Computed values

Q: What does r²SCAN+rVV10 give for Te3O5F2 (#4)?
A: The formation energy from the elements is -1.41 eV/atom.

Q: What does r²SCAN+rVV10 give for CsCl-type LaMg?
A: The V/N is 31.1 Å³/atom.
Experiment gives it a volume of 31.05 Å³/atom (diffraction).

Task: estimate the DFT (PBEsol) result for MgZn3O4 (#215).
Answer: formation energy from the elements -1.77 eV/atom

Q: What does DFT (r2SCAN) give for YRu3B2 (P6/mmm)?
A: The integrated solar absorptance A_sol of an optically flat surface is 39 %, the Q_LSP (−ε′/ε″) at 633 nm is 0.28, the reflectance R at λ = 633 nm is 60 %, the visible light transmittance of a film 10 nm thick is 34 %, the reflectance difference between polarizations at 633 nm is 1 points and the ⟨ε2^inter⟩ (λ = 800–2500 nm) is 43.4.